{"formula": "K3PdH5", "sg": "P4/mbm", "xc": "r²SCAN", "hole effective mass in the ab plane [m₀]": 1.9, "hole effective mass along c [m₀]": 2.2}
{"formula": "ZrS2", "sg": "Pca2_1", "xc": "GGA-PBEsol", "E_form [eV atom⁻¹]": -1.55, "observed": "ZrS2 (hexagonal, P-3m1): formation enthalpy = -577.4 kJ/mol (298 K)"}
{"formula": "La3Nb0.2Sb0.8O7", "sg": "Cmcm", "case": "random solid solution", "xc": "HSE", "band gap from the valence band maximum to the conduction band edge near k = (0, 0.29, 0) [eV]": 5.05}
{"formula": "Ti5Ge0.75Si2.25", "sg": "P6_3/mcm", "case": "random solid solution", "xc": "r²SCAN", "heat of mixing [meV/atom]": -0.2, "ΔH_mix/[x(1 − x)] [eV per shared site]": -0.002, "crystallographic density Dx [g/cm³]": 4.78, "unit-cell volume increase over the Vegard value [%]": 0.0}
{"formula": "SrAu5", "sg": "P6/mmm", "xc": "DFT-LDA", "E_form [eV atom⁻¹]": -0.45}
{"formula": "Li2SrGeO2S2", "sg": "C2", "xc": "HSE", "calculated band gap [eV]": 4.73}
{"formula": "4H-Ag", "sg": "P6_3/mmc", "case": "-2% (0001) biaxial strain", "xc": "DFT-LDA", "average volume per atom [Å³/atom]": 15.7, "observed": "unstrained Ag (P63/mmc): volume = 18.04 Å³/atom (diffraction)"}
{"formula": "Ti3Se", "sg": "Cmcm", "xc": "MACE-MPA-0 (machine-learned potential)", "E_form [eV atom⁻¹]": -0.62}
{"formula": "Ca3LaGa2", "sg": "Pmc2_1", "xc": "r²SCAN", "real part of the dielectric constant at a wavelength of 633 nm": -6.0, "ε″(633 nm)": 18}
{"formula": "GaPSiSe", "sg": "P3m1", "xc": "rev-vdW-DF2", "average volume per atom [Å³/atom]": 22.6}
{"formula": "ZrMo2O8", "sg": "C2/m", "xc": "HSE", "calculated minimum direct band gap [eV]": 4.56, "bandgap calculated with spin–orbit coupling (SOC) [eV]": 4.51}
{"formula": "CaAg2SnS4", "sg": "I-42m", "xc": "r²SCAN and r²SCAN+rVV10", "clamped-ion dielectric permittivity ε(∞)": 5.69, "lattice contribution to the static dielectric constant": 2.86, "refractive index (RI)": 2.39, "birefringence Δn": 0.009, "R (below Eg)": 0.168, "high-frequency polarizability α∞ [Å³ per formula unit]": 29.3}
{"formula": "(211)-oriented ScFeB4 surface", "sg": "Pbam", "case": "ScFeB4-terminated, with ScFeB4 beneath", "xc": "r²SCAN", "perpendicular relaxation of the outermost scandium atoms away from the slab's central plane [Å]": -0.05, "perpendicular relaxation of the outermost iron atoms away from the slab's central plane [Å]": -0.18}
{"formula": "InTe", "sg": "Immm", "xc": "PET-OMAD-S (machine-learned potential)", "average volume per atom [Å³/atom]": 29.0, "observed": "InTe (Fm-3m): volume = 29.22 Å³/atom (diffraction)"}
{"formula": "RbLiUBr5", "sg": "C2/c", "xc": "r²SCAN+U", "local magnetic moment on U [Bohr magnetons]": 2.79}
{"formula": "NaErW2O8", "sg": "I-4", "xc": "r²SCAN", "conduction-band density-of-states effective mass [m₀]": 4.6, "NC (300 K) [cm^-3]": 2.5e+20, "energy of the next conduction band above the lowest one [eV]": 0.46, "mh [m₀]": 3.5, "hole density-of-states effective mass [m₀]": 7.6, "valence-band effective DOS at room temperature [cm^-3]": 5.2e+20}
{"formula": "Ag2GeF6", "sg": "P2_1/c", "case": "mobile holes (h⁺)", "xc": "r²SCAN + SOC", "remark": "The holes are so heavy that they may hop rather than move in bands, which the calculation assumes", "S (600 K, doping 1e+18 cm⁻³) [μV K⁻¹]": 895, "S (600 K, doping 1e+19 cm⁻³) [μV K⁻¹]": 696, "S (600 K, doping 1e+20 cm⁻³) [μV K⁻¹]": 498, "S (600 K, doping 1e+21 cm⁻³) [μV K⁻¹]": 300}
{"formula": "Sr5(BO3)3Cl", "sg": "C2221", "xc": "r²SCAN", "energy above hull (E_hull) [meV/atom]": 0.0, "cohesive energy [eV atom⁻¹]": 6.11, "crystallographic density Dx [g/cm³]": 4.09}
{"formula": "Ru2CoAl4", "sg": "R-3m", "case": "+2% uniaxial strain along [11-20]", "xc": "GGA-PBEsol", "lowest Γ-point phonon frequency excluding acoustic modes (imaginary reported as negative) [cm⁻¹]": 94.06}
{"formula": "RbSc7Ta2B16O2", "sg": "R-3m", "xc": "r²SCAN+rVV10", "shear modulus [GPa]": 172, "Young's modulus E [GPa]": 401}
{"formula": "cubic BAs", "xc": "r²SCAN", "Kurtz–Perry effective second-harmonic generation coefficient dKP [pm/V]": 10.9, "maximum SHG coefficient d for parallel pump and harmonic polarizations [pm/V]": 14.9, "refractive index (RI)": 3.053, "Miller δ [pm/V]": 0.019, "observed": "refractive index = 3.29 (zincblende, 298 K)"}
{"formula": "hafnon (HfSiO4)", "case": "B_Si–F_O complex", "xc": "r²SCAN", "pair binding energy ((B_Si–F_O) (q = +1) from B_Si (q = 0) + F_O (q = +1), energy released on pairing) [eV]": 1.03, "pair binding energy ((B_Si–F_O) (q = 0) from B_Si (q = -1) + F_O (q = +1), energy released on pairing) [eV]": 1.69}
{"formula": "Sr2V3O8(OH)", "sg": "P2_1/m", "xc": "r²SCAN+U", "me* [m₀]": 16.00}
{"formula": "BaLa2BeO5", "sg": "P2_1/c", "xc": "r²SCAN", "n(O 2p) per atom summed over filled states": 4.9, "normalized first moment of the occupied O 2p projected density of states about the VBM [eV]": -1.55}